Computed values

Q: What does BEEF-vdW give for Al2In4N3As3 (Amm2)?
A: The E_form is 0.2 eV atom⁻¹.

Task: estimate the r2SCAN result for HfTcFeSb (F-43m).
Answer: E_form -0.2 eV atom⁻¹

Q: What does PBEsol give for Li5CuO2Te (P4/mmm)?
A: The E_form is -1.3 eV atom⁻¹.

Task: estimate the r2SCAN+rVV10 result for Tl5AsTe (P21/m).
Answer: E_form -0.1 eV atom⁻¹

Task: estimate the r2SCAN+U+rVV10 result for CsCaCo2Cl8 (P-1).
Answer: E_form -1.6 eV atom⁻¹

Q: What does HSE06 give for ZrRu3Si2 (P6/mmm)?
A: The E_form is -0.7 eV atom⁻¹.

Task: estimate the PBEsol result for FeGaGe (F-43m).
Answer: E_form 0.0 eV atom⁻¹

Q: What does SCAN give for MgPb2S2Se (I4/mmm)?
A: The E_form is -0.9 eV atom⁻¹.

Q: What does HSE06 give for Mg5(HAsO4)2(AsO4)2·10H2O (P-1)?
A: The E_form is -1.5 eV atom⁻¹.

Q: What does r2SCAN give for MoPt9Sn2 (P4/mmm)?
A: The E_form is -0.3 eV atom⁻¹.

Task: estimate the vdW-DF-cx result for beta-brass (CuZn) (Pm-3m).
Answer: E_form -0.1 eV atom⁻¹
Experimentally, it has a formation enthalpy of -0.12 eV/atom.

Task: estimate the r2SCAN result for AuGaSTe (Cc).
Answer: E_form -0.4 eV atom⁻¹

Q: What does r2SCAN give for Ni2Zn2Ge (P-3m1)?
A: The E_form is -0.2 eV atom⁻¹.

Q: What does r2SCAN give for GaMoO4 (C2/m)?
A: The E_form is -2.1 eV atom⁻¹.

Task: estimate the PBEsol result for BaHfAs2O8 (C2/m).
Answer: E_form -2.3 eV atom⁻¹

Q: What does r2SCAN+U give for HfTi2O3 (P-6)?
A: The E_form is -2.7 eV atom⁻¹.

Q: What does r2SCAN give for UCuAsN (P4/nmm)?
A: The E_form is -1.1 eV atom⁻¹.

Q: What does PBEsol give for Ir3Ni2 (R-3m)?
A: The E_form is 0.0 eV atom⁻¹.

Q: What does r2SCAN give for tristrontium tungstate (P21/c)?
A: The E_form is -3.0 eV atom⁻¹.

Q: What does PBEsol give for ScAuSnS4 (Imma)?
A: The E_form is -0.9 eV atom⁻¹.

Task: estimate the PBEsol result for Na2SrSbF (P4/mmm).
Answer: E_form -1.6 eV atom⁻¹

Task: estimate the PBE0 result for Ba2BiInSe5 (Cmc21).
Answer: E_form -1.4 eV atom⁻¹

Q: What does RPA@r2SCAN give for germylsodium (R3m) (remark: doubtful: it includes the strain energy of another functional's geometry)?
A: The E_form is 0.0 eV atom⁻¹.

Q: What does rVV10 give for Ge2Bi2Se5 (R3m)?
A: The E_form is -0.3 eV atom⁻¹.

Q: What does r2SCAN+rVV10 give for Ba(IO3)2 (Fdd2)?
A: The E_form is -1.2 eV atom⁻¹.
In experiments on Ba(IO3)2 (C2/c), the formation enthalpy is -1027 kJ/mol (compiled standard thermochemical table).

Q: What does HSE06 give for Y3Ir2Au (P4/mmm)?
A: The E_form is -0.9 eV atom⁻¹.

Task: estimate the SevenNet-l3i5 (machine-learned potential) result for WCo4Al3 (I4/mmm).
Answer: E_form -0.4 eV atom⁻¹

Q: What does r2SCAN give for Ca2PtAu3Ga4 (P-4m2)?
A: The E_form is -0.7 eV atom⁻¹.

Q: What does r2SCAN+rVV10 give for Ga2ZrBr4Cl2 (C2/m)?
A: The E_form is -1.3 eV atom⁻¹.

Q: What does r2SCAN give for CaGaAl2 (Pnma)?
A: The E_form is -0.4 eV atom⁻¹.

Q: What does r2SCAN give for MnCoRuGe (F-43m)?
A: The E_form is -0.3 eV atom⁻¹.

Q: What does LDA give for Ca2ScO3F (P4/nmm) (remark: doubtful: it includes the strain energy of another functional's geometry)?
A: The E_form is -3.6 eV atom⁻¹.